Computed values

We ran r2SCAN meta-GGA on Nb2Co2InSb (I-42d) and found that its EFG tensor eigenvalue Vzz for Sb is 1.10 ×10²¹ V/m², its (Vxx − Vyy)/Vzz at the Sb site is 0.00, its modulus of the antimony nuclear quadrupole coupling e²Qq/h is 14.4 MHz and its highest NQR transition frequency for Sb is 4.33 MHz.
When GaAg₂CsF₆ (R3̄) is calculated with r2SCAN meta-GGA, the EFG tensor eigenvalue Vzz for Ga is -0.25 ×10²¹ V/m², the (Vxx − Vyy)/Vzz at the Ga site is 0.00, the modulus of the gallium nuclear quadrupole coupling e²Qq/h is 1.03 MHz, the highest NQR transition frequency for Ga is 0.517 MHz, the EFG tensor eigenvalue Vzz for F is 9.26 ×10²¹ V/m² and the (Vxx − Vyy)/Vzz at the F site is 0.24.
When TlPuVCl6 (P-31c) is calculated with r2SCAN+U, the EFG tensor eigenvalue Vzz for Tl is -3.89 ×10²¹ V/m², the (Vxx − Vyy)/Vzz at the Tl site is 0.20, the EFG tensor eigenvalue Vzz for V is -0.169 ×10²¹ V/m², the (Vxx − Vyy)/Vzz at the V site is 0.68, the modulus of the vanadium nuclear quadrupole coupling e²Qq/h is 0.213 MHz and the highest NQR transition frequency for V is 0.043 MHz.
We ran r2SCAN meta-GGA on Ag₂Ba₃N (C2/c) and found that its EFG tensor eigenvalue Vzz for Ag is -7.70 ×10²¹ V/m², its (Vxx − Vyy)/Vzz at the Ag site is 0.77, its EFG tensor eigenvalue Vzz for N is 1.15 ×10²¹ V/m², its (Vxx − Vyy)/Vzz at the N site is 0.99, its modulus of the nitrogen nuclear quadrupole coupling e²Qq/h is 0.570 MHz and its highest NQR transition frequency for N is 0.569 MHz.
When scheelite-type CrSrO₄ is calculated with r2SCAN meta-GGA, the EFG tensor eigenvalue Vzz for Sr is -3.33 ×10²¹ V/m², the (Vxx − Vyy)/Vzz at the Sr site is 0.00, the modulus of the strontium nuclear quadrupole coupling e²Qq/h is 24.5 MHz, the highest NQR transition frequency for Sr is 4.09 MHz, the EFG tensor eigenvalue Vzz for Cr is 1.87 ×10²¹ V/m² and the (Vxx − Vyy)/Vzz at the Cr site is 0.00. Measurements on CrSrO4 (P21/c) find a field gradient asymmetry of 0.33 (for Sr, by nuclear magnetic resonance) and a quadrupole coupling of 35 MHz (for Sr, for ⁸⁷Sr, by nuclear magnetic resonance).
When AgAsSe₂ (R3̄m) is calculated with r2SCAN meta-GGA, the EFG tensor eigenvalue Vzz for Ag is -1.01 ×10²¹ V/m², the (Vxx − Vyy)/Vzz at the Ag site is 0.00, the EFG tensor eigenvalue Vzz for As is -0.158 ×10²¹ V/m², the (Vxx − Vyy)/Vzz at the As site is 0.00, the modulus of the arsenic nuclear quadrupole coupling e²Qq/h is 1.19 MHz and the highest NQR transition frequency for As is 0.595 MHz.
When Mn₃Cs₂Te₄ (Ibam) is calculated with r2SCAN+rVV10, the EFG tensor eigenvalue Vzz for Cs is -2.88 ×10²¹ V/m², the (Vxx − Vyy)/Vzz at the Cs site is 0.42, the modulus of the cesium nuclear quadrupole coupling e²Qq/h is 0.239 MHz, the highest NQR transition frequency for Cs is 0.050 MHz, the EFG tensor eigenvalue Vzz for Te is -10.3 ×10²¹ V/m² and the (Vxx − Vyy)/Vzz at the Te site is 0.27.
When Bi₃Al₂K₃ (Cmcm) is calculated with r2SCAN+rVV10, the EFG tensor eigenvalue Vzz for Al is -1.91 ×10²¹ V/m², the (Vxx − Vyy)/Vzz at the Al site is 0.51, the modulus of the aluminum nuclear quadrupole coupling e²Qq/h is 6.79 MHz and the highest NQR transition frequency for Al is 1.94 MHz.
When Pd₂LaP₂ (I4/mmm) is calculated with r2SCAN meta-GGA, the EFG tensor eigenvalue Vzz for La is -1.83 ×10²¹ V/m², the (Vxx − Vyy)/Vzz at the La site is 0.00, the modulus of the lanthanum nuclear quadrupole coupling e²Qq/h is 9.11 MHz, the highest NQR transition frequency for La is 1.95 MHz, the EFG tensor eigenvalue Vzz for P is 6.70 ×10²¹ V/m² and the (Vxx − Vyy)/Vzz at the P site is 0.00.
We ran r2SCAN+rVV10 on β-MgCl₂ (P3̄m1) and found that its EFG tensor eigenvalue Vzz for Mg is 0.25 ×10²¹ V/m², its (Vxx − Vyy)/Vzz at the Mg site is 0.00, its modulus of the magnesium nuclear quadrupole coupling e²Qq/h is 1.19 MHz, its highest NQR transition frequency for Mg is 0.356 MHz, its EFG tensor eigenvalue Vzz for Cl is -2.23 ×10²¹ V/m² and its (Vxx − Vyy)/Vzz at the Cl site is 0.00.
When RhFe₃Sb₈ (P2/m) is calculated with r2SCAN meta-GGA, the EFG tensor eigenvalue Vzz for Rh is 5.31 ×10²¹ V/m² and the (Vxx − Vyy)/Vzz at the Rh site is 0.70.
We ran r2SCAN+rVV10 on Pa2ICl8 (C2/m) and found that its EFG tensor eigenvalue Vzz for I is 28.6 ×10²¹ V/m², its (Vxx − Vyy)/Vzz at the I site is 0.21, its modulus of the iodine nuclear quadrupole coupling e²Qq/h is 475 MHz and its highest NQR transition frequency for I is 141 MHz.
When SnVNb₆ (Cmmm) is calculated with r2SCAN meta-GGA, the EFG tensor eigenvalue Vzz for V is 4.86 ×10²¹ V/m², the (Vxx − Vyy)/Vzz at the V site is 0.59, the modulus of the vanadium nuclear quadrupole coupling e²Qq/h is 6.11 MHz, the highest NQR transition frequency for V is 1.26 MHz, the EFG tensor eigenvalue Vzz for Sn is -8.17 ×10²¹ V/m² and the (Vxx − Vyy)/Vzz at the Sn site is 0.17.
We ran r2SCAN+rVV10 on C₆H₂₄B₂CrN₂ (C2/c) and found that its EFG tensor eigenvalue Vzz for N is -7.32 ×10²¹ V/m², its (Vxx − Vyy)/Vzz at the N site is 0.06, its modulus of the nitrogen nuclear quadrupole coupling e²Qq/h is 3.62 MHz, its highest NQR transition frequency for N is 2.77 MHz, its EFG tensor eigenvalue Vzz for Cr is 1.94 ×10²¹ V/m² and its (Vxx − Vyy)/Vzz at the Cr site is 0.55.
When GeSb₂Se₄ (R3̄m) is calculated with r2SCAN+rVV10, the EFG tensor eigenvalue Vzz for Ge is 0.25 ×10²¹ V/m², the (Vxx − Vyy)/Vzz at the Ge site is 0.00, the modulus of the germanium nuclear quadrupole coupling e²Qq/h is 1.18 MHz, the highest NQR transition frequency for Ge is 0.196 MHz, the EFG tensor eigenvalue Vzz for Sb is -1.41 ×10²¹ V/m² and the (Vxx − Vyy)/Vzz at the Sb site is 0.00.
When CoCN₂ (P6₃/mmc) is calculated with r2SCAN meta-GGA, the EFG tensor eigenvalue Vzz for N is 1.54 ×10²¹ V/m², the (Vxx − Vyy)/Vzz at the N site is 0.00, the modulus of the nitrogen nuclear quadrupole coupling e²Qq/h is 0.759 MHz and the highest NQR transition frequency for N is 0.570 MHz.